composition & method & volume of the unit cell \\
\hline
Co3In2S2 (R-3m, hexagonal axes, Z = 3, single crystal, single-crystal XRD) & experiment & 335.3 Å³, or 15.97 Å³ per atom \\
GaI2 (R3c, hexagonal axes, Z = 36, diffraction) & experiment & 4316 Å³, or 39.97 Å³ per atom \\
BaSe3 (P-421m, 8 atoms per cell, diffraction) & experiment & 225.2 Å³, or 28.15 Å³ per atom \\
MnS (NaCl type, Fm-3m, 8 atoms per cell) & experiment & 139 Å³, or 17.37 Å³ per atom \\